DFT results

| Crystal | Space group | Theory | Cell volume per atom [Å³/atom] | observed |
|---|---|---|---|---|
| Hf2C | R-3m, no. 166 | r²SCAN | 16.3 | - |
| Rb3Ga4AsBr12 | I23, no. 197 | r2SCAN+rVV10 | 32.0 | - |
| cubic gallium arsenide | - | r2SCAN+D4 | 22.5 | volume 22.59 Å³/atom (diffraction) |
| Hf2TiC2Cl2 | R-3m, no. 166 | r2SCAN+rVV10 | 15.4 | - |
| SrMgI4 | P2/m | HSE06+D3 | 37.4 | - |
| SnSSe | P3m1, no. 156 | DFT-LDA | 23.1 | - |
| TiVCN | R3m, no. 160 | r²SCAN | 9.2 | - |
| ScPd3Zn2 | Cmmm, no. 65 | r²SCAN | 15.0 | - |
| L12 Pd3Au | - | r2SCAN+rVV10 | 15.3 | - |
| Ni5O6 | C2/m, no. 12 | r2SCAN+U | 9.6 | - |
| ZrTi2Cr3Ge3 | Amm2, no. 38 | r²SCAN | 15.8 | - |
| manganese tribromide | R3, no. 146 | r2SCAN+rVV10 | 27.1 | - |